{"compound": "Nb2GaC MAX phase", "space_group": "P63/mmc", "system": "+2.4% biaxial strain in the (11-20) plane", "method": "PBEsol", "computed band gap [eV]": 0.0}
{"compound": "brannerite-type zinc metavanadate", "space_group": "C2/m", "system": "O(1s) photoemission peak, reference: IrO2, in space group 136", "method": "r2SCAN", "binding energy from the valence band top [eV]": 528.12, "binding energy shift [eV]": -1.88, "initial state part of the shift [eV]": -2.84, "screening part of the shift [eV]": 0.96}
{"compound": "Hf2Ti3CN4", "space_group": "I4mm", "system": "-3% biaxial strain in the (110) plane", "method": "optB86b-vdW", "volume [Å³ per atom]": 10}
{"compound": "Pd7AgSe2", "space_group": "I4/mmm", "method": "r2SCAN", "field gradient Vzz (Ag) [×10²¹ V/m²]": 0.08, "field gradient's asymmetry (Ag)": 0.00}
{"compound": "LiCr2AsO6", "space_group": "R3", "method": "r2SCAN+U", "electron density of states mass [m_e]": 2.8, "effective density of conduction states at 300 K [per cm³]": 1.1e+20, "distance to the next conduction band of its spin [eV]": 0.35, "distance to the conduction bottom of the other spin [eV]": 0.45, "hole mass [m_e]": 8.2, "hole density of states mass [m_e]": 13}
{"compound": "Sc3Pd2Ga9", "space_group": "Immm", "method": "r2SCAN", "formation energy [eV per atom]": -0.6}
{"compound": "CdPtSn2O6", "space_group": "Cmmm", "system": "+0.75% uniaxial strain along [001]", "method": "MACE-MPA-0 (machine-learned potential)", "lowest optical phonon at the zone centre (negative if imaginary) [cm⁻¹]": 54.78}
{"compound": "rhombohedral LaAlO3", "space_group": "R-3c", "method": "vdW-DF3-opt2", "isotropic shear modulus [GPa]": 95.4, "isotropic Young's modulus [GPa]": 245, "isotropic Poisson's ratio": 0.287, "elastic constant C11 [GPa]": 325, "elastic constant C12 [GPa]": 144, "elastic constant C13 [GPa]": 99.8, "experiment": "C11 337 GPa (Brillouin scattering and ultrasound), C12 151 GPa (Brillouin scattering and ultrasound), C13 93 GPa (Brillouin scattering and ultrasound)"}
{"compound": "BaPbSiS4", "space_group": "P2_1/m", "method": "r2SCAN+rVV10", "electron mass (along a) [m_e]": 0.29, "electron mass (normal to the ab plane) [m_e]": 0.58, "electron mass (along b) [m_e]": 0.92}
{"compound": "interface between a-Ta0.7Y0.3O2.2 and GaN", "method": "r2SCAN", "remark": "a learned potential made the glass", "insulator density [g/cm³]": 6.645, "insulator's optical permittivity": 3.810}
{"compound": "HfVCAs", "space_group": "P63mc", "method": "r2SCAN", "unscreened plasma energy of free electrons [eV]": 2.45, "least unscreened plasma energy over polarisations [eV]": 2.33, "lowest plasmon [eV]": 21.17, "sunlight absorbed by an opaque piece [%]": 46, "daylight through a 10 nm film [%]": 28, "width of hyperbolic range [eV]": 0.00}
{"compound": "ordered Cd0.5Hg0.5S", "space_group": "I-42d", "method": "HSEsol", "computed smallest direct gap [eV]": 1.090}
{"compound": "MnCo3Ga4", "space_group": "P4/mmm", "method": "r2SCAN", "mean interband ε2 from 800 to 2500 nm": 25}
{"compound": "Ba2Ag2SeSF2", "space_group": "P4mm", "method": "r2SCAN", "largest Pockels coefficient [pm/V]": 0.53, "largest n3r [pm/V]": 6.33, "largest n3r over the permittivity along the field [pm/V]": 0.51}
{"compound": "Ta2WTiC2", "space_group": "Pm", "method": "r2SCAN", "computed band gap [eV]": 0.0}
{"compound": "Cs2SnBr5F", "space_group": "I4mm", "method": "r2SCAN with spin–orbit coupling", "valence spin splitting [meV]": 0.00, "conduction spin splitting [meV]": 0.00}